Simulation summary

r2SCAN run on GaNSr (P4/nmm, #129) finished: density of electronic states g(E) within roughly 0.2 eV on either side of the Fermi level = 0.164 states/eV per atom
r2SCAN shifted to the HSE06 gap run on K3CuMg2Cl9 (C2/m) finished: zero-frequency electronic refractive index = 1.71, ε_inf = 2.92, refractive index at a wavelength of 589 nm = 1.76, optical anisotropy Δn in the long-wavelength limit = 0.053, optical anisotropy Δn (589 nm) = 0.075, direct absorption onset at α = 1 μm⁻¹ = 3.01 eV
HSE06 run on magnesium manganite (Imma, #74) finished: calculated minimum vertical gap between the valence and conduction bands = 1.94 eV
HSE06 run on Ba2Br2CN2 (C2/m, #12) finished: cell length a = 10.30 angstrom, unit-cell edge length b = 4.664 angstrom, cell length c = 7.904 angstrom, calculated density = 4.174 g cm⁻³, average nearest-neighbor distance = 2.267 angstrom, ∠(a, c) of the conventional cell = 96.26 °
r2SCAN+U shifted to the HSE06 gap run on K2TiF5 (Pnma) finished: refractive index n_a at 589 nm = 1.50, b-axis refractive index at 589 nm = 1.46, refractive index for 589 nm light polarised parallel to the c-axis = 1.48
r2SCAN+rVV10 run on S3Se3Zr2 (Pm, #6) finished: phonon cut-off frequency ν_max = 532 cm-1, highest zone-center longitudinal optical phonon frequency = 530 cm-1, mean phonon frequency = 198 cm-1, Debye characteristic temperature from the first moment of the phonon spectrum = 380 K, widest gap in the phonon density of states = 116 cm-1, zero-point energy correction = 36.8 meV per atom
r2SCAN+rVV10 run on tetragonal AlGaAs2 (112) [zincblende (110)]/hexagonal ZnO (11-20) finished: interfacial work of separation = 1.20 J/m^2, shortest distance across the interface = 1.77 angstrom, interfacial dipole energy = 0.153 eV
OFR2 run on Au9MnNi2 (P4/mmm, #123) (remark: doubtful: it includes the strain energy of another functional's geometry) finished: enthalpy of formation = 0.04 eV/atom
PET-OMAD-S (machine-learned potential) run on AsMg2PRb2 (P4mm, #99) finished: C44 = 12.40 GPa, VRH Poisson's ratio = 0.225, longitudinal sound velocity v_l (polycrystalline) = 3.851 km s⁻¹, polycrystalline shear wave velocity = 2.293 km s⁻¹, θ_D^el = 251.5 K
HSE06 run on HfPd2 (I4/mmm, #139) finished: density of electronic states g(E) within roughly 0.4 eV on either side of the Fermi level = 0.437 states/eV per atom
r2SCAN run on N3NbYZr (P21/m, #11) finished: average QTAIM charge of Y = 1.91 e, average QTAIM charge of Zr = 2.06 e, average QTAIM charge of Nb = 1.49 e, average QTAIM charge of N = -1.82 e
r2SCAN run on AuSn2Sr (Cmcm, #63), (001)-oriented surface, terminated by AuSn2Sr over AuSn2Sr finished: mean in-plane tensile surface stress = 1.8 N/m
r2SCAN run on RhSc2Si3 (P63/mmc, #194) finished: mean atoms-in-molecules (AIM) basin volume for Sc = 11.0 Å³, mean atoms-in-molecules (AIM) basin volume for Rh = 22.6 Å³, mean atoms-in-molecules (AIM) basin volume for Si = 18.6 Å³
vdW-DF3-opt2 run on SnNb2O6 (C2/c) finished: enthalpy of formation = -2.58 eV/atom
r2SCAN run on AgAuTi2 (Pmm2, #25) finished: density of electronic states g(E) within roughly 0.2 eV on either side of the Fermi level = 0.760 states/eV per atom, ⟨v_F⟩ = 3.632 10⁵ m/s, spin polarization ratio near the Fermi energy = 2.72 %, largest atomic spin magnetic moment = 0.940 Bohr magnetons, E − E(Pmma) = 46.25 meV per atom
r2SCAN run on LiO5PaTi (C2/c, #15) finished: E_above_hull = 106 meV per atom, cohesive energy E_c = 6.65 eV/atom, calculated density = 5.23 g cm⁻³, SOC-corrected formation energy = -3.307 eV/atom
PBE+D3 run on CsO12Se2Ta3 (P-3m1, #164) finished: calculated energy band gap = 2.66 eV
r2SCAN run on manganese tetraboride (Pnnm, #58) finished: one-dimensional rms displacement of Mn atoms at 0 K = 0.032 angstrom, one-dimensional rms displacement of B atoms at 0 K = 0.052 angstrom
HSE06 run on MoNiRu2 (P-6m2, #187) (remark: without LO-TO splitting) finished: highest Γ-point phonon frequency = 240 cm-1
HSE06 run on LaSSeY (R3m, #160), neutral missing Y atom (v_Y), 28-atom cell finished: density of electronic states g(E) within roughly 0.4 eV on either side of the Fermi level = 0.339 states/eV per atom
r2SCAN run on Cs2RbInF6 (Fm-3m) finished: enthalpy of formation = -3.00 eV/atom
r2SCAN run on Ni5Pt2V2 (P-1, #2) finished: g(E_F) = 0.89 per eV per atom
r2SCAN with spin–orbit coupling run on CuS4ScTi (Imma, #74) (remark: The undoped crystal's own electrons and holes change the coefficient by 10 μV/K or more up to 10²⁰ per cm³ at 300 K, up to 10²⁰ at 600 K and up to 10²⁰ at 900 K, and the second set's often at heavier doping and lower temperature too. Those values hang on the overlap, and on giving electrons and holes the same relaxation time. r2SCAN can close a real gap. HSE06 gives these bands a gap of 0.34 eV) finished: undoped conductivity σ along lattice vector a divided by scattering time τ at 300 K = 4.5 ×10¹⁸ per Ω m s, undoped conductivity σ along lattice vector a divided by scattering time τ at 600 K = 8.1 ×10¹⁸ per Ω m s, undoped conductivity σ along lattice vector a divided by scattering time τ at 900 K = 14 ×10¹⁸ per Ω m s, σ_b/τ (undoped, 300 K) = 2.7 ×10¹⁸ per Ω m s, σ_b/τ (undoped, 600 K) = 5.6 ×10¹⁸ per Ω m s, σ_b/τ (undoped, 900 K) = 9.8 ×10¹⁸ per Ω m s
r2SCAN+D4 run on mercury telluride (P3221, #154) finished: volume per atom = 31.5 Å³/atom [lab value: HgTe (F-43m): volume 34.01 Å³/atom (diffraction)]
PET-OMat-S (machine-learned potential) run on C2ScSe2Y3 (P3m1, #156) finished: lowest zone-centre optic mode frequency (negative when imaginary) = 66.69 cm-1
r2SCAN+U run on CrLi4O6Sb (C2, #5) finished: conduction-band effective mass = 0.88 m₀
r2SCAN+rVV10 run on P63/mmc Mg(0001) on Fm-3m CaF2(111) finished: shortest distance across the interface = 2.05 angstrom, interfacial dipole energy = 1.23 eV
r2SCAN+U+rVV10 run on NiSb2F12 (P-1) finished: phonon cut-off frequency ν_max = 725 cm-1, highest zone-center longitudinal optical phonon frequency = 725 cm-1, mean phonon frequency = 315 cm-1, Debye characteristic temperature from the first moment of the phonon spectrum = 605 K, widest gap in the phonon density of states = 115 cm-1, zero-point energy correction = 58.6 meV per atom
r2SCAN run on GaIr3La2Si4 (P-4m2, #115), at 6 GPa finished: cell length a = 4.178 angstrom, cell length c = 9.939 angstrom, calculated density = 9.919 g cm⁻³, average nearest-neighbor distance = 2.567 angstrom, distance from lanthanum to the closest atom in its first coordination shell = 3.166 angstrom, longest La–X distance (X = first-shell neighbor) = 3.276 angstrom
r2SCAN run on Pb4MgS3Se2 (I4mm) (remark: without LO-TO splitting) finished: highest Γ-point phonon frequency = 286 cm-1
r2SCAN run on CBTSe (I222, #23) finished: r2SCAN band gap without spin-orbit coupling = 0.61 eV [lab value: BaCu2SnSe4 (orthorhombic, Ama2): band gap 1.72 eV]
r2SCAN run on B6Co21Ta2 (Fm-3m, #225) finished: saturation magnetisation μ_0M_s = 1.01 T, spin polarization at E_F = -40 %